CdSTe3Zn3 (Cm) by MACE-MPA-0+D3(BJ) (machine-learned potential) -> mean atomic volume 28 Å³/atom
OsSiTa2 (P42/n) by DFT-PBEsol -> mean atomic volume 16 Å³/atom
NaBiF6 (R-3) by PBEsol+D3(BJ) -> mean atomic volume 15 Å³/atom; vs expt.: volume 16.36 Å³/atom (diffraction)
Al4CoRh2 (R-3m) by optPBE-vdW -> mean atomic volume 14 Å³/atom
Mo2NdO9Sb (C2/c) by DFT-r2SCAN -> mean atomic volume 17 Å³/atom
BaPt2Zn2 (I4/mmm) by DFT-r2SCAN -> mean atomic volume 21 Å³/atom
B4Ta3 (Immm), +0.75% strain applied along the [001] axis by DFT-r2SCAN -> mean atomic volume 10 Å³/atom; vs expt.: unstrained B4Ta3 (Immm): volume 10.30 Å³/atom (diffraction)
Ni5Ag3 (Pmm2) by MACE-MPA-0 (machine-learned potential) -> mean atomic volume 14 Å³/atom